First-principles data

cubic InN (space group No. 216) was studied in PET-OMAD-S (machine-learned potential), where its cell volume per atom equals 15.5 Å³ per atom. In the lab, InN (P63mc) shows a volume of 15.39 Å³/atom (diffraction).

Within DFT (PBEsol), cubic Ge$_5$SiN$_8$ (space group No. 216) (ε$_{biax}$ = -2% in the (001) plane) is found to have a computed lowest direct band-gap energy E$_{dir}$ of 1.756 eV.

hexagonal TlLaO$_2$ (space group No. 194) was studied in hybrid DFT (HSE06), where its cell volume per atom equals 19.3 Å³ per atom.

Within DFT (PBEsol), cubic Al$_4$As$_3$P (space group No. 215) is found to have a K$_0$ of 76 GPa.

Within HSEsol, an isolated sheet of BiSbSe$_2$Te (2L, θ = 180°, Se atop Te) (remark: doubtful: it includes the strain energy of another functional's geometry) is found to have a bilayer binding energy of 0.061 J m⁻².

BiHgO2Cl (space group C2/c) was studied in hybrid DFT (HSE06), where its computed lowest direct bandgap equals 3.22 eV.

Within r2SCAN+U+rVV10, tetragonal Cs$_2$MnF$_5$ (space group No. 123) is found to have a computed lowest direct bandgap of 2.40 eV.

cubic TaBe (space group No. 221) was studied in DFT (PBE), where its mass density equals 11.77 g cm⁻³, its energy above the convex hull of competing phases equals 308 meV per atom, its cohesive energy equals 5.82 eV/atom and its DOS at the Fermi level equals 0.76 per eV per atom.

β-KSiH3 (space group Pnma) was studied in an estimate of the light of Eu²⁺ (r2SCAN+U ΔSCF, scaled to measurement, and a learned potential's force constants for a structure that it relaxed and DFT didn't), where its estimated energy of the Eu(II) 5d → 4f emission transition equals 2.22 eV.

half-Heusler ScAuSn (space group F-43m) was studied in DFT (PBEsol), where its polycrystalline longitudinal sound velocity equals 4.313 km s⁻¹, its speed of sound (shear waves, polycrystal) equals 2.346 km s⁻¹ and its Debye temperature from elastic wave velocities equals 277.9 K.

Within PBE+D3(BJ), B1 LaSe is found to have a cell volume per atom of 27.5 Å³ per atom. As measured, it has a volume of 27.60 Å³/atom (diffraction).

Within hybrid DFT (HSE06), orthorhombic Ba$_2$TiSnO$_6$ (space group No. 38) is found to have a computed largest energy gap near the Fermi level of 3.703 eV and a computed gap between the highest occupied and lowest unoccupied levels of 3.703 eV.